DFT results

WMnSr2O6 (space group P21/c) | GAM (remark: not the ground state) | max. atomic spin moment ms: 4.500 μ_B [expt.: ordered moment = 4.54 μB (for Mn, 2.4 K, neutron powder diffraction)]
U3O8 (space group P-62m) | DFT-r2SCAN | max. atomic spin moment ms: 0.593 μ_B
AlCr (space group Fd-3m) | DFT-r2SCAN | max. atomic spin moment ms: 2.856 μ_B
WRh2MnO8 (space group Cmmm), biaxially strained by -1.2% in the (100) plane | DFT-HSE06 | max. atomic spin moment ms: 3.033 μ_B
Sn2FeLiO6 (space group R3), FM configuration | SCAN+rVV10 | max. atomic spin moment ms: 4.105 μ_B
GdTaO4 (space group P2/c) | DFT-PBEsol | max. atomic spin moment ms: 6.870 μ_B
Cu3Nb2O8 (space group P-1) | DFT-r2SCAN (remark: not the ground state) | max. atomic spin moment ms: 0.681 μ_B [expt.: ordered moment = 0.69 μB (triclinic, polar helicoidal magnetic phase, powder, for Cu, 1.6 K)]
MnTlCs2Cl6 (110) surface (space group Fm-3m), thickness t = 7.5 Å | DFT-HSE06 | max. atomic spin moment ms: 3.798 μ_B
MnCuCs2I5Cl (space group Fmm2), up-up-down magnetic order | DFT-HSE06 | max. atomic spin moment ms: 4.200 μ_B | E − E(FM start): 4.266 meV per Mn atom
HoSCl (space group Pmmn) | DFT (LDA) | max. atomic spin moment ms: 3.967 μ_B
Cu2GdO4 (space group I41/a) | DFT-r2SCAN | max. atomic spin moment ms: 6.957 μ_B
melilite-type CoCa2Si2O7 | DFT-PBEsol | max. atomic spin moment ms: 2.411 μ_B [expt.: ordered moment = 3.1 μB (melilite (averaged tetragonal structure), single crystal, for Co, 2 K, single-crystal neutron diffraction)]